Computed values

We ran r2SCAN+rVV10 on Bi3LaS6 [P2_1/m] and found that its volume is 26 Å³/atom.

We ran DFT-r2SCAN on YAu3Ga2 [Pnma] and found that its volume is 20 Å³/atom.

When Ca6ZrS8 [Fm-3m] is calculated with DFT-r2SCAN, the volume is 24 Å³/atom.

When PtCsFrH2 [I4mm] ((1+1) SL) is calculated with DFT-HSE06, the volume is 28 Å³/atom.

When InSbTe [Pnma] is calculated with r2SCAN+rVV10, the volume is 33 Å³/atom.

We ran DFT-r2SCAN on Nb2Ta [I4/mmm] and found that its volume is 18 Å³/atom.

We ran DFT-r2SCAN on Sn2AuCuCa [P1] and found that its volume is 23 Å³/atom.

When ReGd2O5 [I4/m] is calculated with DFT-r2SCAN, the volume is 14 Å³/atom. Experiment gives ReGd2O5 (P4/n) a volume of 13.13 Å³/atom (diffraction).

We ran DFT-r2SCAN on Al3InY4 [P4/mmm] and found that its volume is 24 Å³/atom.

When AlMn2Mo [Fm-3m] (-1.5% biaxial strain parallel to (001)) is calculated with DFT-PBEsol, the volume is 12 Å³/atom.

When Sn7AgPd6Mg6Li7 [R3] is calculated with r2SCAN+rVV10, the volume is 17 Å³/atom.

We ran DFT-r2SCAN on InTlO3 [R-3] and found that its volume is 14 Å³/atom.

When K6SbO5Br [F-43m] is calculated with r2SCAN+rVV10, the volume is 25 Å³/atom.

We ran DFT-r2SCAN on Ca2PdZn4Ge3 [P-4m2] and found that its volume is 19 Å³/atom.

When C4H4N4O2Zn [P2_1/c] is calculated with r2SCAN+rVV10, the volume is 10 Å³/atom. In experiments on it, the volume is 10.32 Å³/atom (293 K, diffraction).

When rock-salt VN [Fm-3m] is calculated with r2SCAN, at 300 K with vibrations, the volume is 9 Å³/atom. Experimentally, VN (Fm-3m) has a volume of 8.82 Å³/atom (293 K, diffraction).